compound; space group; case; theory; result; experimental value
wurtzite magnesium telluride; P6_3mc; -; r2SCAN; formation energy -1.06 eV per atom; formation enthalpy = -208 kJ/mol (powder, tabulated experimental enthalpy)
Ag2CaP4O12; P4/nbm; at 300 K; r2SCAN; "ω at 50% κph accumulation (100 nm grains) 94 cm^-1; ω at 90% κph accumulation (100 nm grains) 495 cm^-1"; -
PtCeSr2O6; P2_1/c; -; r²SCAN+U; formation energy -2.68 eV per atom; -
phase Pi (Al3Si2O10H3); -; -; r2SCAN; "stiffness coefficient c44 90.1 GPa; stiffness coefficient c55 94.0 GPa; stiffness coefficient c66 94.2 GPa; stiffness coefficient c14 -11.8 GPa; stiffness coefficient c15 -37.1 GPa; stiffness coefficient c16 -20.8 GPa"; -
Ta3AlN; Cmcm; -; r2SCAN; volume 14.4 Å³ per atom; -
MoCa2F8; C2/m; -; r²SCAN+U; average spin moment per Mo atom including induced moments 2 μB; -
Zr2HfScN; P4/mmm; -; r2SCAN; "wavelength of the dip in reflectivity 540 nm; reflectivity at the dip wavelength 42 %"; -
chalcopyrite ZGP; -; -; r²SCAN + spin-orbit coupling; "intrinsic a-axis thermopower at 900 K 57 uV/K; Seebeck tensor component Scc at 900 K without doping -52 uV/K"; -
hexagonal gallium(III) nitride; -; -; r2SCAN; "Ga root mean square displacement (1D RMSD) at 0 K 0.035 angstrom; N root mean square displacement (1D RMSD) at 0 K 0.048 angstrom"; -
HgCd2Se3; Imm2; -; r²SCAN+rVV10; formation energy -0.56 eV per atom; -
Sn2Fe10NiBa2O22; P-3m1; -; r²SCAN+U shifted to the HSE06 gap; "calculated absorption onset relative to the band gap 0.58 eV; photon energy at which the direct absorption coefficient reaches 10 μm⁻¹ 3.67 eV; direct absorption coefficient at 589 nm 0.00 per μm; ideal solar cell efficiency η (thickness L = 0.5 μm, direct absorption) 3.4 %"; -
Sc2Mn2O7; Fd-3m; -; r²SCAN+U; "TC 51 K; mean-field transition temperature TMF 88 K; paramagnetic Curie temperature θp 88 K; magnon energy bandwidth 22 meV; spin-wave stiffness constant D 20 meV Å²; exchange stiffness 0.44 pJ/m"; Curie-Weiss temperature = 77 K
Sn3Pt4CaSr2; P-4m2; -; r2SCAN; (ρλ)_max (worst transport axis) 32.7 ×10⁻¹⁶ Ω m²; -
C6H8O4Zn; P-1; -; r²SCAN+rVV10 shifted to the HSE06 gap; "real part of the refractive index at 589 nm with the electric field 27° off the b axis 1.56; principal index of refraction at λ = 589 nm with vibration direction 23° from c 1.61; refractive index at 589 nm in a direction 38° from the a axis 1.69"; -
In2AsP (110) with a Nb overlayer; -; -; r2SCAN; interface energy E_int -0.42 J/m2; -
InZnPt2Ba; I-4m2; -; r2SCAN; "real part of the dielectric function at 633 nm -4.7; imaginary part of the dielectric function at 633 nm 11"; -
ErScBi2; P-3m1; (10-10) surface; r2SCAN; Ead (intact NH3, r2SCAN) -1.30 eV; -
Pd5SrAs3; Cmcm; -; r2SCAN; "mean Bader charge on strontium atoms 1.48 e; mean Bader charge on palladium atoms -0.19 e; mean Bader charge on arsenic atoms -0.18 e"; -
MgV2Cl6; C2/m; -; r²SCAN+U+rVV10; magnetic moment 0.00 μB per atom; -
MnCu4S4; I-42m; -; r2SCAN; DOS at the Fermi level 0.37 per eV per atom; -
SrAlSi5O2N7; P1; -; r2SCAN; r2SCAN band gap without spin-orbit coupling 3.97 eV; -
Ga3Zr5O; P6_3/mcm; -; r2SCAN; "O 2p orbital occupancy per atom 4.9; occupied O 2p band centre relative to EF -6.49 eV"; -
Nb3AlC2; P63/mmc; -; PBEsol; "G 148 GPa; E 361 GPa"; -
BaSc2P4O14; P-1; -; r2SCAN; volume 14.4 Å³ per atom; -
Tl5UTe5; P-1; -; r²SCAN+rVV10; "Te 5s orbital occupancy per atom 1.7; occupied Te 5s band centre relative to the VBM -10.55 eV; Te 5p orbital occupancy per atom 4.2; occupied Te 5p band centre relative to the VBM -1.91 eV"; -
V2BaF6; P-31m; -; r²SCAN+U; "electron density-of-states effective mass 0.56 m_0; 300 K effective density of conduction-band states NC 1.1e+19 per cm³; ΔE to next CB (same spin) 1.48 eV; separation of the two highest valence bands in the VBM spin channel 0.00 eV"; -
antiperovskite InCo3N; -; -; Meep, on r²SCAN; "dense L/S contrast of the mask 93.3 %; best focus (BF) difference between two pitches on the photomask 10.6 nm"; -
AuIrZr6; I4/mmm; -; r2SCAN; "interband ε2 at 0.5 eV 92; interband ε2 at 0.75 eV 74; interband ε2 at 1 eV 50; interband ε2 at 1.25 eV 40; interband ε2 at 1.5 eV 39; interband ε2 at 2 eV 25"; -
Rh3ZrSc2; Cmmm; -; r2SCAN; "stiffness coefficient c44 54.6 GPa; stiffness coefficient c55 54.5 GPa; stiffness coefficient c66 9.6 GPa"; -
AuLa4LiO8; Cmmm; negative charge carriers (e⁻); r²SCAN + spin-orbit coupling; "thermopower S with 1e+18 carriers/cm³ at 600 K -661 uV/K; thermopower S with 1e+19 carriers/cm³ at 600 K -463 uV/K; thermopower S with 1e+20 carriers/cm³ at 600 K -265 uV/K; thermopower S with 1e+21 carriers/cm³ at 600 K -78 uV/K"; -
ordered Zr0.5Ti0.5SeS; P2/m; -0.75% biaxial strain in the (100) plane; r²SCAN+D3(BJ); volume 22.1 Å³ per atom; -
HfPtZn2; Cmcm; (041) surface; r2SCAN; vacuum work function 4.16 eV; -